Computed values

Formula & Symmetry & Case & measured & Method & Volume [Å3/atom] \\
\hline
rhombohedral W$_{2}$V$_{5}$ & R-3m, #166 & - & - & PET-MAD-S 1.6 (machine-learned potential) & 14.2 \\
rhombohedral LaSb$_{5}$O$_{12}$ & R-3m, #166 & - & volume = 13.96 Å³/atom (293 K, diffraction) & r2SCAN & 14.2 \\
c-boron arsenide & - & - & volume = 13.63 Å³/atom (diffraction) & HISS & 13.4 \\
CrRu6Ga4Al & Immm & - & - & r2SCAN & 13.4 \\
orthorhombic CrB$_{2}$ (chromium diboride) & Cmmm, #65 & magnetic moments in a 90° spiral & CrB2 (P6/mmm): volume = 7.82 Å³/atom (diffraction) & PBEsol & 7.5 \\
tetragonal VAgLiKTe$_{4}$ & I-4, #82 & - & - & SCAN+rVV10 & 31.8 \\
orthorhombic PdTiAs & Pnma, #62 & - & - & r2SCAN & 15.7 \\
L12 AgCu3 & Pm-3m & - & - & EAM (force field) & 13.5 \\
Ge5SSe2Te2 & Cm & - & - & PET-MAD-S 1.6 (machine-learned potential) & 25.0 \\
monoclinic C$_{8}$H$_{12}$Br$_{4}$CuN$_{6}$ & P2$_{1}$/c, #14 & - & - & r2SCAN+rVV10 & 11.5 \\
monoclinic ordered Ga$_{0.375}$Al$_{0.625}$N & Pm, #6 & Pm ordered phase, 50% dissimilar pairs & - & r2SCAN & 10.8 \\
AlCrNbO6 & P42nm & - & - & r2SCAN+U & 10.0 \\
tetragonal Al$_{3}$CuNi$_{12}$ & P4/mmm, #123 & - & - & r2SCAN & 10.9 \\
NaAgF2 & C2/m & - & - & r2SCAN+D4 & 14.7 \\
tetragonal Ga$_{3}$Pt$_{4}$TiSr$_{2}$ & P-4m2, #115 & - & - & r2SCAN & 19.7 \\
monoclinic Ag$_{4}$SiGeSe$_{6}$ & Cm, #8 & - & - & r2SCAN & 25.2 \\
monoclinic Sn$_{4}$Co$_{2}$Pd & C2/m, #12 & +0.8% (100) biaxial strain & - & HSE06 & 18.5 \\
Al2Se5 & C2/m & -1% uniaxial strain along [010] & - & optB88-vdW & 25.3 \\
hexagonal TiBr$_{2}$ (titanium dibromide) & P6$_{3}$/mmc, #194 & - & - & HSE06+D3 & 23.8 \\
Yb2WO6 & P2/c & - & - & r2SCAN & 12.0 \\
monoclinic AlBa$_{2}$GeP & P2$_{1}$/m, #11 & - & - & r2SCAN+rVV10 & 32.4 \\
monoclinic MgMn$_{2}$Fe$_{2}$P$_{4}$O$_{16}$ & Pm, #6 & - & - & r2SCAN+U & 11.6 \\
orthorhombic NiCaSr & Pnma, #62 & - & - & r2SCAN & 28.7 \\
orthorhombic EuNaSiO$_{4}$ & Pnma, #62 & - & - & r2SCAN & 13.6 \\
ilmenite-type NaNbO3 & R-3 & - & volume = 12.83 Å³/atom (diffraction) & r2SCAN & 12.8 \\
orthorhombic AlNi$_{2}$Mg$_{2}$ & Immm, #71 & - & - & r2SCAN & 15.1 \\
orthorhombic ZnNa$_{2}$S$_{2}$ & Ibam, #72 & - & - & r2SCAN & 20.9 \\
tetragonal AgCu$_{5}$BaP$_{2}$ & P4/mmm, #123 & - & - & r2SCAN & 16.8 \\
monoclinic HgCd$_{2}$Se$_{3}$ & Cm, #8 & - & - & Stillinger-Weber (force field) & 27.8 \\
Au8Ag3 & C2/m & - & - & EAM (force field) & 16.8 \\
TlSe-type In$_{0.5}$Ga$_{0.5}$Te & - & +1% (110) biaxial strain & - & HISS & 31.0 \\
trigonal SrNb$_{2}$O$_{6}$ (strontium metaniobate) & P-31m, #162 & - & SrNb2O6 (P21/c): volume = 13.18 Å³/atom (diffraction) & PBEsol & 14.2 \\